| compound | volume of the unit cell [Å³], lab-measured |
|---|---|
| Sb2MoS (C2/m, 64 atoms per cell, diffraction) | 1500 |
| FeBe5 (UNi5 type, F-43m, 24 atoms per cell) | 204 |
| LuSi2 (P6/mmm, Z = 1, diffraction) | 49 |
| MoSe2 (2H, P63/mmc, 6 atoms per cell) | 121 |
| CaMnBi2 (P4/nmm, 8 atoms per cell, diffraction) | 224 |
| Er2Au2Sn (P42/mnm, Z = 4, X-ray diffraction) | 448 |
| Mn2SnW (Fm-3m, 16 atoms per cell, diffraction) | 252 |
| CuI (marshite, sphalerite type, F-43m, Z = 4, 299 K, X-ray diffraction) | 222 |
| LiInGe (MgAgAs type, F-43m, Z = 4) | 250 |
| Ho2SiSO4 (Pbcm, Z = 4, diffraction) | 446 |
| CaPb3 (cP4, Pm-3m, 4 atoms per cell) | 118 |
| Fe3C (Pnma, 16 atoms per cell, 260 K, diffraction) | 155 |
| NiFe2O4 (spinel, Fd-3m, 56 atoms per cell, ceramic, quenched from 1570 K, X-ray powder diffraction) | 576 |
| Pt2Sn3 (D5_b, P63/mmc, 10 atoms per cell) | 211 |
| DyTl (CsCl type, Pm-3m, 2 atoms per cell, X-ray diffraction) | 52 |
| K2Pb(SO4)2 (palmierite, R-3m, hexagonal axes, Z = 3) | 546 |